Within PET-OMAD-S (machine-learned potential), NaNCO (space group R3m) (remark: without LO-TO splitting) is found to have a top zone-centre optical mode of 2236 1/cm.
Within PET-OMat-S (machine-learned potential), the copper oxide Cu2O (space group Pn-3m) (+1.5% uniaxial strain along [001], other dimensions held) (remark: without LO-TO splitting) is found to have a top zone-centre optical mode of 607 1/cm. When unstrained Cu2O (Pn-3m) is measured, the highest zone-centre phonon is 79 meV (Γ4- (Γ15-) mode).
Within DFT-PBEsol, rock-salt MgSe (+3.6% shear strain between [110] and [001]) (remark: without LO-TO splitting) is found to have a top zone-centre optical mode of 190 1/cm.
Within DFT (LDA), the beryllium mercury sulfide BeHgS2 (space group P-4m2) (remark: without LO-TO splitting) is found to have a top zone-centre optical mode of 543 1/cm.
A two-dimensional crystal of Bi2SeTe2 was studied in PET-MAD-S 1.6 (machine-learned potential) (remark: without LO-TO splitting), where its top zone-centre optical mode equals 165 1/cm.
the titanium molybdenum carbide TiMoC (space group R3m) was studied in MACE-MPA-0 (machine-learned potential) (remark: without LO-TO splitting), where its top zone-centre optical mode equals 502 1/cm.
Within DFT-PBEsol, 2H-CuInO2 (space group P63/mmc) (at 4 GPa) (remark: without LO-TO splitting) is found to have a top zone-centre optical mode of 737 1/cm. Measurements on CuInO2 (3-layer polytype, R-3m) at ambient pressure find a highest zone-centre phonon of 678 cm⁻¹ (powder, Raman).
Within DFT-PBEsol, A15 IrV3 (space group Pm-3n) (remark: without LO-TO splitting) is found to have a top zone-centre optical mode of 334 1/cm.